Calculated properties

Calculations on CaF2-type NiSi2 with LDA yield a bulk modulus B_0 of 163 GPa.
With r2SCAN+rVV10, we obtain for Al4SbP3 [Amm2] a bulk modulus B_0 of 80 GPa.
Calculations on TiTa2Al2 [P4/mbm, no. 127] (lattice fixed to that of TiMo2Al2) with r²SCAN yield a bulk modulus B_0 of 221 GPa.
With r²SCAN, we obtain for MnPd14Au [P4/mmm] a bulk modulus B_0 of 177 GPa.
Calculations on CrSn2O5 [P-1, no. 2] with r2SCAN+U yield a bulk modulus B_0 of 156 GPa.
Experimentally, La (P63/mmc) has a bulk modulus of 26.6 GPa (298 K). Calculations on dhcp La [P63/mmc] with LAK yield a bulk modulus B_0 of 24 GPa.
Calculations on LiRaN [Pnma, no. 62] with r2SCAN+rVV10 yield a bulk modulus B_0 of 41 GPa.
With r²SCAN, we obtain for HfTiC [P3m1, no. 156] a bulk modulus B_0 of 143 GPa.
With r2SCAN+rVV10, we obtain for CaHI [P4/nmm, no. 129] a bulk modulus B_0 of 25 GPa.
With PBEsol, we obtain for Th5AsSe4 [Immm, no. 71] a bulk modulus B_0 of 112 GPa.
With r²SCAN, we obtain for BaLiSi [P6_3/mmc, no. 194] (remark: doubtful: it relaxed to a cell whose proportions differ from the given one's by over 8%) a bulk modulus B_0 of 28 GPa.
Calculations on ordered Ta0.75Nb0.25 [Cmcm, no. 63] with PET-MAD-S 1.6 (machine-learned potential) yield a bulk modulus B_0 of 127 GPa.
Calculations on Hf3MoRu2 [P4/mmm, no. 123] with PBEsol yield a bulk modulus B_0 of 199 GPa.
Calculations on C6H12K2MnN8O16 [P-1] with r2SCAN+U+rVV10 yield a bulk modulus B_0 of 29 GPa.
Calculations on Ca2Al3Sn [R-3m] with r²SCAN yield a bulk modulus B_0 of 56 GPa.
With PBEsol, we obtain for Li2Mg2SbBi [P4mm, no. 99] a bulk modulus B_0 of 28 GPa.
In experiments on ZrFe2 (Fd-3m), the bulk modulus is 129 GPa (polycrystal, sound velocities). With BEEF-vdW, we obtain for C15 ZrFe2 a bulk modulus B_0 of 139 GPa.
Calculations on Y4CuAg2Zn [R-3m, no. 166] with r²SCAN yield a bulk modulus B_0 of 71 GPa.
With r²SCAN, we obtain for Sr4AgAuN2 [Amm2] a bulk modulus B_0 of 48 GPa.
With PET-OMAD-S (machine-learned potential), we obtain for Cs2ScBr5 [P4/mmm, no. 123] (lattice fixed to that of Cs2ScCl5) a bulk modulus B_0 of 23 GPa.
With r²SCAN, we obtain for Pd(BF4)F [P4/n, no. 85] a bulk modulus B_0 of 39 GPa.
Calculations on ordered InSb0.25As0.75 [Pm-3m, no. 221] with HSE06 yield a bulk modulus B_0 of 66 GPa.
With r2SCAN+rVV10, we obtain for TaIrS4 [Pmn21] a bulk modulus B_0 of 49 GPa.
With r²SCAN, we obtain for Ba2MoN3 [Cmce, no. 64] a bulk modulus B_0 of 72 GPa.